DFT results

Task: estimate the SOGGA result for Cd4SSe3 (Cmmm).
Answer: formation energy -0.46 eV per atom

Task: estimate the r2SCAN0 result for pyrochlore dysprosium stannate.
Answer: formation energy -2.88 eV per atom
Experiment gives it a formation enthalpy of -3072 kJ/mol, or -2.894 eV/atom (drop solution calorimetry with the oxides' enthalpies).

Task: estimate the r²SCAN result for Ti2Ge3Si (C2221).
Answer: formation energy -0.41 eV per atom

Task: estimate the BLYP result for Ti3Ir2PdAl3 (P-62m).
Answer: formation energy -0.87 eV per atom

Task: estimate the r²SCAN result for Mg3Ga2SiO8 (P4332).
Answer: formation energy -2.68 eV per atom

Q: What does r²SCAN give for Ga-1212 (Sr2YCu2GaO7)?
A: The formation energy is -2.37 eV per atom.

Task: estimate the r²SCAN result for Ca2Al (I4/mmm).
Answer: formation energy -0.16 eV per atom

Q: What does PBE+D3 give for HgF (I4/mmm)?
A: The formation energy is -1.20 eV per atom.
Experiment gives it a formation enthalpy of -485 kJ/mol for Hg2F2 (298 K).

Task: estimate the r²SCAN result for Hf2TaGe2 (P4/mbm).
Answer: formation energy -0.70 eV per atom

Task: estimate the TPSS result for Sn3SiC6 (R3m) (remark: doubtful: it includes the strain energy of another functional's geometry).
Answer: formation energy 1.18 eV per atom

Task: estimate the SevenNet-0 (machine-learned potential) result for LuZrSbO6 (P312).
Answer: formation energy -2.70 eV per atom

Q: What does r²SCAN give for CsNaSiF6 (P312)?
A: The formation energy is -3.36 eV per atom.

Q: What does r²SCAN give for Li2DyYS4 (P2/m)?
A: The formation energy is -2.12 eV per atom.

Task: estimate the r²SCAN result for Co3Mn3S8 (R-3m).
Answer: formation energy -0.72 eV per atom

Q: What does r2SCAN+rVV10 give for Cs4NiAs2 (R-3m)?
A: The formation energy is -0.45 eV per atom.

Task: estimate the r²SCAN result for CsPbVO4 (P21/m).
Answer: formation energy -2.21 eV per atom

Q: What does r²SCAN give for MgHfO3 (R32)?
A: The formation energy is -3.40 eV per atom.

Q: What does r2SCAN+rVV10 give for PdSe2O5 (C2/c)?
A: The formation energy is -0.73 eV per atom.

Q: What does PET-OMat-S (machine-learned potential) give for Sc4GeSe3 (Cmmm)?
A: The formation energy is -1.46 eV per atom.

Q: What does r²SCAN give for CoPt5 (P4/mmm)?
A: The formation energy is -0.08 eV per atom.

Task: estimate the r2SCAN+rVV10 result for In2GeSe2 (R3m).
Answer: formation energy -0.37 eV per atom

Task: estimate the rev-vdW-DF2 result for Al2TeSe (P-3m1).
Answer: formation energy -0.55 eV per atom

Q: What does MACE-MPA-0 (machine-learned potential) give for ZnTlInSnP4 (I-4)?
A: The formation energy is -0.10 eV per atom.

Q: What does r²SCAN give for LiMnNpS4 (C2/c)?
A: The formation energy is -1.44 eV per atom.

Q: What does r²SCAN give for Ca4Mg3H14 (P-62m)?
A: The formation energy is -0.50 eV per atom.

Q: What does r²SCAN give for a random substitutional alloy of La0.5Y0.5PtAl (Pnma)?
A: The formation energy is -1.17 eV per atom.

Task: estimate the r2SCAN+rVV10 result for K2ZnSnTe4 (I-42m).
Answer: formation energy -0.77 eV per atom

Task: estimate the HSE06 result for Hf2FeCu (Fm-3m).
Answer: formation energy -0.02 eV per atom

Q: What does r²SCAN give for CsNaPdH2 (I4mm)?
A: The formation energy is -0.24 eV per atom.

Q: What does r²SCAN give for half-Heusler LiZnAs (F-43m)?
A: The formation energy is -0.63 eV per atom.

Task: estimate the r2SCAN+U result for Sr2LaMn2O7 (I4/mmm).
Answer: formation energy -2.88 eV per atom

Q: What does r2SCANh give for L12 Fe3Pt?
A: The formation energy is -0.22 eV per atom.